SrBaO4 (#5), on the lattice of SrCaO4 | HSE06+BSE | binding energy Eb of the lowest-energy direct exciton 1.016 eV | index of refraction n at a wavelength of 589 nm accounting for electron-hole attraction 1.926
WNi3 (#139) | MACE-MPA-0 (machine-learned potential) | lowest q = 0 optical phonon frequency ν_opt (minus sign if imaginary) 143.3 1/cm
Hf2NiAu3Al2 (P3m1) | DFT (r2SCAN) | heat of formation -0.57 eV atom⁻¹
CaTiPt2 (#123) | DFT (r2SCAN) | absolute value of the nuclear quadrupole coupling constant of titanium 11.2 MHz | max. NQR freq. (Ti) 2.39 MHz
Na2Mn3Cl8 (#166) | r2SCAN+U | mean-field critical temperature 9.2 K | Curie–Weiss temperature 6.8 K; vs lab value: Curie-Weiss temperature -4.6 K (from the magnetic susceptibility, on a powder)
KNaW2O6(101) slab (#123) | DFT (r2SCAN) | surface formation energy 1.33 J/m²
CrPd5 (#189) | DFT (r2SCAN) | ρλ along the worst axis 14.0 ×10⁻¹⁶ Ω m²
Cs4SnGeS6 (#8) | r2SCAN+rVV10 | Pugh ratio (K/G) 2.49 | longitudinal sound velocity 2.71 km s⁻¹ | shear wave velocity 1.38 km s⁻¹ | Debye-averaged speed of sound 1.55 km s⁻¹ | TD 142 K | minimum lattice thermal conductivity 0.29 W/m-K